Compound	Space group	System	Functional	Result	lab value
L12 Pt$_3$Cd	-	-	PET-OMat-S (machine-learned potential)	heat of formation -0.18 eV atom⁻¹	-
rhombohedral KLi$_2$Zn$_2$Si$_2$	R-3m	-	r²SCAN	net magnetization 0.00 μB/atom	-
hexagonal AlHfC$_2$	P-6m2	-	PBE	heat of formation -0.01 eV atom⁻¹	-
orthorhombic Ta$_2$O$_5$ (ditantalum pentoxide)	Cmmm	-	LDA	calculated E$_g$^dir 2.698 eV	Ta2O5 (Amm2): band gap 4.0 eV (powder, diffuse reflectance)
trigonal BaZn$_2$N$_2$	P-3m1	-	r²SCAN	K$_0$ 109 GPa	-
RbVF3	P63/mmc	-	r2SCAN+U	volume per atom 15.5 A^3/atom	RbVF3 (Pm-3m): volume 14.63 Å³/atom (diffraction)
trigonal LuMn$_5$Te$_8$	P3m1	-	r2SCAN+rVV10	largest site-resolved magnetic moment 4.43 μ_B; magnetization 0.00 T; FM stabilisation energy against the most favourable competing order -140 meV per magnetic atom	-
Dy2Si2As	P63/mmc	-	PET-OMat	temperature derivative of pressure at constant volume and 300 K from a machine-learned interatomic potential 3.28 MPa/K	-
rhombohedral ZnTcF$_6$	R-3	-	r²SCAN	volume per atom 12.8 A^3/atom	-
cubic Ba$_2$TiPoO$_6$	Fm-3m	-	HSE06	calculated direct band gap 3.35 eV; density 7.12 g cm⁻³	-
(11-20)-oriented CuPt-type In$_{0.5}$Ga$_{0.5}$P surface	-	8.1 Å thick	HSE06@PBE	calculated VBM–CBM gap 2.04 eV	bulk In0.5Ga0.5P (CuPt-ordered, R3m): band gap 1.8 eV (298 K, spontaneously ordered sample, approximate value)
Li$_2$VAlO$_4$	-	(100) film, with a thickness of about 10 Å, orientation given in the ordered crystal's own axes	r²SCAN	electron affinity 2.17 eV	-
tetragonal VGaAl$_2$	I4/mmm	-	r²SCAN	volume per atom 14.4 A^3/atom	-
CsNbCl3	P-6m2	-	r2SCAN+rVV10	volume per atom 27.2 A^3/atom	-
K2UO4	I4/mmm	-	HSE06	calculated VBM–CBM gap 3.93 eV	-
Li5Al6F4	P-3m1	-	r2SCAN+rVV10	signed spin polarisation of the current (majority +, minority −) 0.0 %; root mean square Fermi velocity 10.11 10⁵ m/s; ρλ figure of merit 15.0 10⁻¹⁶ Ω m²; product of bulk resistivity and mean free path along the most favourable axis 10.0 10⁻¹⁶ Ω m²; ħω_p (largest principal component) 7.43 eV	-
CaCuSb	P-62m	-	PBEsol, at 300 K with vibrations	atomic volume at 300 K with phonon contributions (PBEsol) 21.71 A^3/atom	CaCuSb (P63/mmc): volume 23.29 Å³/atom (diffraction)
cubic MgIr$_2$O$_4$	Fd-3m	-	MACE-MPA-0 (machine-learned potential)	lowest zone-centre optic mode frequency (negative when imaginary) 101.6 cm-1	-
SbF3	Ama2	-	r²SCAN	volume per atom 16.4 A^3/atom	volume 16.76 Å³/atom (diffraction)
Sr2PtBr2	R-3m	-	rev-vdW-DF2	density 5.32 g cm⁻³; energy above the lowest-energy combination of other phases 140 meV/atom	-
tetragonal LaFe$_2$Si$_2$	I4/mmm	-	r²SCAN	heat of formation -0.48 eV atom⁻¹	-
2H-aluminium nitride	-	+2% (0001) biaxial strain	MEAM (force field)	strain energy 8.468 meV/atom; average of the two in-plane principal stresses (tension taken as positive) 5.909 GPa	-
zincblende lithium iodide	-	-	PBEsol	polycrystalline shear modulus in the Voigt-Reuss-Hill approximation 4.62 GPa; E$_{VRH}$ 12.66 GPa; total energy with respect to the NaCl-type structure 11.41 meV/atom; Poisson's ratio (Hill) 0.369; v$_L$ (polycrystal) 2.521 km s⁻¹	LiI (Fm-3m): longitudinal speed of sound 2.85 km/s (298 K); LiI (NaCl structure, Fm-3m): shear modulus 10.89 GPa (polycrystal, 298 K, Voigt-Reuss-Hill average of single-crystal constants, from single-crystal elastic constants), Young's modulus 27.45 GPa (polycrystal, 298 K, Voigt-Reuss-Hill average of single-crystal constants, from single-crystal elastic constants), Poisson's ratio 0.262 (polycrystal, 298 K, Voigt-Reuss-Hill average of single-crystal constants, from single-crystal elastic constants)
Sn3Ge2	P4/mbm	(100) surface, 12.0 Å film	PBE	surface energy σ 0.32 J m⁻²	-